Calculated properties

formula, space group, system, measured, theory, remark, result
CsEuCr2O8 (cesium europium chromium oxide), P-3m1, -, -, HSE06 hybrid DFT, -, calculated smallest direct gap 3.35 eV
LiIn2CrF6 (lithium indium chromium fluoride), Fm-3m, -, -, HSE06 hybrid DFT, -, maximum absolute local magnetic moment on Cr (atomic-sphere integration) 2.45 μ_B
MnSiN2, P63/mmc, -, -, HISS, not the ground state, lowest ω_opt(Γ) (< 0 if imaginary) 131.8 1/cm
BaPdIn6 intermetallic, P4/mmm, -, -, r2SCAN meta-GGA, -, G 24 GPa; elastic modulus (E) 63 GPa
CsNa2GdBr6 (cesium sodium gadolinium bromide), R3, -, -, r2SCAN+rVV10, -, d_NN(Gd–Br) 2.84 angstrom; d_NN(Na–Br) 2.89 angstrom; d_NN(Cs–Br) 3.47 angstrom
ZnGaAlTe3Se, P1, -, -, r2SCAN+rVV10 and r2SCAN, -, conduction-band Fröhlich electron–phonon coupling constant 0.458; polaron binding energy E_pol (electron) 13 meV; electron polaron mass 0.43 m_0; hole Fröhlich coupling constant 0.549; polaron binding energy E_p (holes) 16 meV; effective LO phonon energy ħω_LO 28 meV
CaMgSi (calcium magnesium silicide), F-43m, -, "CaMgSi (Pnma): volume 22.93 Å³/atom (296 K, diffraction)", r2SCAN meta-GGA, -, volume per atom 25.5 A^3/atom
GeVTe6, C2/m, -, -, r2SCAN+rVV10 shifted to the HSE06 gap, -, calculated onset–gap separation (E_onset − E_gap) 0.43 eV; threshold energy for direct absorption of 10 per micrometer 0.95 eV; direct absorption coefficient at 589 nm 49 per μm; maximum theoretical PV efficiency for a 0.5-micrometer-thick absorber (direct absorption only) 7.2 %
Ba4RhSbO8, Cmmm, holes, -, r2SCAN+SOC, "The undoped crystal's own electrons and holes change the coefficient by 10 μV/K or more up to 10¹⁹ per cm³ at 600 K and up to 10²⁰ at 900 K, and the second set's often at heavier doping and lower temperature too. Those values, of which some even have their sign reversed, hang on the gap, and on giving electrons and holes the same relaxation time. r2SCAN usually makes a gap too narrow. HSE06 gives these bands a gap of 1.84 eV", S at carrier concentration 1e+18 cm⁻³ and T = 600 K -332 uV/K; S at carrier concentration 1e+19 cm⁻³ and T = 600 K 173 uV/K; S at carrier concentration 1e+20 cm⁻³ and T = 600 K 344 uV/K; S at carrier concentration 1e+21 cm⁻³ and T = 600 K 165 uV/K
CsGaH4, F-43m, -, -, r2SCAN+D4, -, calculated E_gap 5.10 eV
CsTlCdTe2Se, Cc, -, -, r2SCAN+rVV10, -, net magnetic moment μ 0.00 Bohr magnetons per atom
TiNbGaAl intermetallic, Pmmm, -, -, r2SCAN meta-GGA, -, V_zz(Al) -3.21 ×10²¹ V/m²; Al quadrupolar asymmetry parameter η_Q 0.16; Al quadrupolar coupling constant C_Q (absolute value) 11.4 MHz; highest nuclear quadrupole resonance frequency of aluminum 3.40 MHz
Ba2PtGa intermetallic, R3m, -, -, r2SCAN+rVV10, -, E_form -0.68 eV atom⁻¹
non-crystalline In12Si37Te51 (at.%), -, -, -, r2SCAN with HSE06's shift, a learned potential made the glass, n(1550 nm) 3.349
C12H24CaCl2N6O7, C2, holes, -, r2SCAN+SOC, -, largest ratio of power factor to scattering time at 300 K 11 ×10¹⁰ W/(m K² s); largest ratio of power factor to scattering time at 600 K 13 ×10¹⁰ W/(m K² s); largest ratio of power factor to scattering time at 900 K 13 ×10¹⁰ W/(m K² s)
non-crystalline O45.45Si36.36N18.18, -, "point defect Cu(Si), mean over sites", -, HSE06 hybrid DFT, this method missed its lab check in oxides; a learned potential made the glass; HSE06 spreads holes too much in silica; only 1 of 6 sites gave a value, "vertical charge transition level above the VBM, charge 0 to -1 2.27 eV; E_C − E_t, vertical transition 0 → -1 3.68 eV; vertical charge transition level above the VBM, charge -1 to 0 0.51 eV; E_C − E_t, vertical transition -1 → 0 5.10 eV"
Rb2OsBr5Cl, I4mm, -, -, r2SCAN+rVV10, -, E_above_hull 0.0 meV per atom; E_coh 3.27 eV atom⁻¹; crystallographic density D_x 4.84 g/cm^3; energy of formation including the spin-orbit interaction -1.152 eV atom⁻¹
CsNa(SH)2, I4/m, -, -, r2SCAN shifted to the HSE06 gap, -, refractive index for 589 nm light polarised normal to the c axis 1.80; RI at 589 nm (along c) 1.77
Mg5PdAl, P4/mmm, -, -, r2SCAN meta-GGA, -, E_form -0.22 eV atom⁻¹
NaVO2 (sodium vanadium oxide), C2/m, -, -, r2SCAN+U, -, incompressibility 127 GPa
MgTiRuRh, F-43m, -, -, r2SCAN meta-GGA, -, free-carrier plasma energy without interband screening 5.58 eV; first (lowest) plasmon energy 15.39 eV; solar absorptance α_s (opaque) 43 %; T_lum (film thickness 10 nm) 20 %; interband ε_2 averaged over 800–2500 nm 25
Cd2Hg2ZnS5 (cadmium mercury zinc sulfide), Cm, -, -, r2SCAN meta-GGA, -, electron effective mass 0.11 m_0
LaGeAl, P-6m2, -, -, WC, -, electronic density of states near the Fermi level (within about 0.2 eV) 0.214 states/eV per atom; mean magnitude of the group velocity on the Fermi surface 3.728 10⁵ m/s
MgZnTe2, P3m1, -, -, r2SCAN and r2SCAN+rVV10, -, ε_s 8.8
BaCa(CO3)2, P21/m, "point defect N(O), site 4f at 0.35 0.54 0.11", -, HSE06 hybrid DFT, -, (0/1+) thermodynamic transition level above the valence band edge 1.12 eV; (0/1+) thermodynamic transition level below the conduction band edge 5.61 eV; (1-/0) thermodynamic transition level above the valence band edge 2.69 eV; (1-/0) thermodynamic transition level below the conduction band edge 4.03 eV
Ru2Al3 intermetallic, I4/mmm, -0.75% uniaxial strain along [100], -, r2SCAN-L, -, calculated E_gap 0.00 eV
In2CuGa3O6 (indium copper gallium oxide), C2/m, -1.5% biaxial strain in the (001) plane, -, r2SCAN+SOC, -, electronic density of states near the Fermi level (within about 0.4 eV) 0.207 states/eV per atom
In3AlP2Sb2, P-4m2, -, -, r2SCAN meta-GGA, -, directionally averaged hole effective mass (harmonic mean) 0.124 m_0
MgTiRhIn intermetallic, F-43m, -, -, evGW0@r2SCAN, -, calculated E_gap 0.92 eV
Ga5NPAs3, Imm2, "point defect C(N), 1 in 5", -, HSE06 hybrid DFT, doubtful: it includes the strain energy of another functional's geometry, ΔE_sub 2.16 eV
Sb4As2Te3, R-3m, -, -, r2SCAN+D4, -, crystallographic density D_x 6.21 g/cm^3; N(E_F) 0.081 per eV per atom
K2TaNb3O11 (potassium tantalum niobium oxide), P1, -, -, r2SCAN meta-GGA, -, incompressibility 153 GPa